First-principles data

| Compound | Symmetry | System | Theory | Remark | Result |
|---|---|---|---|---|---|
| amorphous Si70N22H8 at 2.144 g/cm³ | - | - | r2SCAN+rVV10 | a learned potential made the glass; this method failed its lab check; its conductivities tend to be low | Allen-Feldman thermal conductivity at 300 K 0.641 W/(m K); thermal diffusivity α at 300 K 0.394 mm²/s |
| lanthanum sulfate (La₂(SO₄)₃) | C2/c, #15 | - | HSE06 | - | computed E_g^dir 7.45 eV; computed band gap with SOC 7.39 eV |
| BaCsI₃ | Pnma, #62 | - | PBEsol ΔSCF, scaled to measurement | - | estimated position of the lowest-energy 4f–5d absorption of trivalent cerium 3.50 eV |
| C₁₁H₁₆N₄O | P-1, #2 | - | r2SCAN+rVV10 | - | zz component of the O electric-field-gradient tensor in its principal axis system -16.7 ×10²¹ V/m²; EFG asymmetry (O) 0.93; magnitude of C_Q(O) 10.3 MHz; highest ν_NQR(O) 2.76 MHz |
| tungsten trioxide (WO₃) | Pnma, #62 | electrons | r2SCAN with spin–orbit coupling | The undoped crystal's own electrons and holes change the coefficient by 10 μV/K or more up to 10¹⁸ per cm³ at 900 K, and the second set's often at heavier doping and lower temperature too. Those values hang on the gap, and on giving electrons and holes the same relaxation time. r2SCAN usually makes a gap too narrow. HSE06 gives these bands a gap of 1.95 eV | largest ratio of power factor to scattering time at 300 K 34 ×10¹⁰ W/(m K² s); largest ratio of power factor to scattering time at 600 K 74 ×10¹⁰ W/(m K² s); largest ratio of power factor to scattering time at 900 K 110 ×10¹⁰ W/(m K² s) |
| AgLuMg₂S₄ | Cmmm, #65 | - | r2SCAN+rVV10 | - | ρ_calc 4.99 g/cm^3; energy above the convex hull of competing phases 51 meV atom⁻¹; cohesive energy 4.52 eV per atom |
| F₁₀MnSr₄ | I4/m, #87 | - | r2SCAN+U | - | pressure derivative of the band gap 3.5 meV/GPa; computed bandgap volume deformation potential α_V -0.28 eV; computed volume deformation potential of the minimum direct band gap -0.29 eV; logarithmic derivative of the magnetic moment with respect to volume 0.00; modulus of hydrostatic compression 80.8 GPa |
| BaCsF₆Hg | Imma, #74 | - | r²SCAN | - | magnitude of m_s(Hg) with SOC 0.32 Bohr magnetons |
| C₁₃H₁₃BrCuN₂O₂ | P-1, #2 | - | r2SCAN+rVV10 | - | number of electrons in occupied 2p states per N atom 3.5; normalized first moment of the occupied N 2p projected density of states about the VBM -5.47 eV; number of electrons in occupied 1s states per H atom 0.6; normalized first moment of the occupied H 1s projected density of states about the VBM -5.94 eV; number of electrons in occupied 3d states per Cu atom 9.3; normalized first moment of the occupied Cu 3d projected density of states about the VBM -2.56 eV |
| Y2Ni3SnGe4 | P-4m2 | - | AM05 | doubtful: it includes the strain energy of another functional's geometry | ΔH_f -0.6 eV per atom |
| Nb3Mo13 | Pm-3m | - | r²SCAN | - | partial DOS of Nb 4d states at E_F per eV and Nb atom 0.31; partial DOS of Mo 4d states at E_F per eV and Mo atom 0.47 |
| digallium pentatelluride (Ga₂Te₅) | I4/m, #87 | Rh_Ga, sublattice concentration 1/8 | HSE06 | doubtful: it includes the strain energy of another functional's geometry | ΔE_sub 1.1 eV |